Computed values

We ran r²SCAN-L on Pb3S2Te (Immm) and found that its average volume per atom is 29.6 A^3/atom.
When Y$_2$Rh$_3$Cu (No. 166) is calculated with PBEsol, the average volume per atom is 16.8 A^3/atom.
We ran MACE-MPA-0 (machine-learned potential) on HfPdCoGa (No. 216) and found that its average volume per atom is 14.9 A^3/atom.
We ran r²SCAN+rVV10 on MnP-type NiSi (No. 62) (-3% uniaxial strain along [001]) and found that its average volume per atom is 11.7 A^3/atom. Experiment gives unstrained NiSi (Pnma) a volume of 12.09 Å³/atom (diffraction).
When ZrTiSe$_4$ (No. 2) is calculated with HSE06, the average volume per atom is 22.6 A^3/atom. Measurements on ZrTiSe4 (P2/m) find a volume of 23.13 Å³/atom (diffraction).
When TaNbI6Br2 (C2) (+1.5% uniaxial strain along [010]) is calculated with r²SCAN+D3(BJ), the average volume per atom is 35.0 A^3/atom.
We ran SCAN+rVV10 on CdNiSnSe$_4$ (No. 82) (remark: not the ground state) and found that its average volume per atom is 25.9 A^3/atom.
When MgPtNiIn (F-43m) is calculated with r2SCAN, the average volume per atom is 15.6 A^3/atom.
We ran r2SCAN on hexagonal Rb$_2$MnF$_6$ (spins ferromagnetic) and found that its average volume per atom is 16.0 A^3/atom. In experiments on Rb2MnF6 (P63mc), the volume is 15.67 Å³/atom (diffraction).
When LuAlSi (Cmcm) is calculated with PET-OMat-S (machine-learned potential), the average volume per atom is 18.7 A^3/atom.
When HfAuIn (F-43m) (+1% biaxial strain in the (001) plane) is calculated with r2SCAN, the average volume per atom is 22.3 A^3/atom.
We ran r2SCAN on CuZn2(AsO4)2 (P-1) and found that its average volume per atom is 12.0 A^3/atom. As measured, it has a volume of 12.06 Å³/atom (diffraction).
When CaBi2SnO8 (Cmmm) is calculated with r2SCAN, the average volume per atom is 13.6 A^3/atom.
When Cs3NdAc2Se6 (C2/m) is calculated with r²SCAN+rVV10, the average volume per atom is 36.8 A^3/atom.
When Ti$_3$VGa$_4$ (No. 51) is calculated with r2SCAN, the average volume per atom is 15.1 A^3/atom.
We ran HSE06 on wurtz-stannite MgCu$_2$SiSe$_4$ (+1% uniaxial strain along [010]) and found that its average volume per atom is 22.4 A^3/atom. When unstrained MgCu2SiSe4 (Pmn21) is measured, the volume is 21.98 Å³/atom (293 K, diffraction).
When Cs$_2$RbBi$_2$Br$_9$ (No. 150) is calculated with r²SCAN+rVV10, the average volume per atom is 37.5 A^3/atom.
We ran r²SCAN+U on CuPd3O4 (Cmmm) and found that its average volume per atom is 12.1 A^3/atom.
When Sc$_4$SbTe$_4$ (No. 12) (-3% uniaxial strain along [001]) is calculated with PBEsol, the average volume per atom is 26.2 A^3/atom.
We ran r2SCAN on Pd$_7$SnP$_2$ (No. 69) and found that its average volume per atom is 15.5 A^3/atom.
When SrPtTeO$_6$ (No. 149) is calculated with r2SCAN, the average volume per atom is 14.2 A^3/atom.
We ran rev-vdW-DF2 on In2SeS (P21/m) and found that its average volume per atom is 28.5 A^3/atom.
We ran r2SCAN on Mn$_3$Fe$_2$SiC (No. 63) and found that its average volume per atom is 11.1 A^3/atom.
We ran HSE06 on In$_3$AlSb$_4$ (No. 160) and found that its average volume per atom is 33.6 A^3/atom.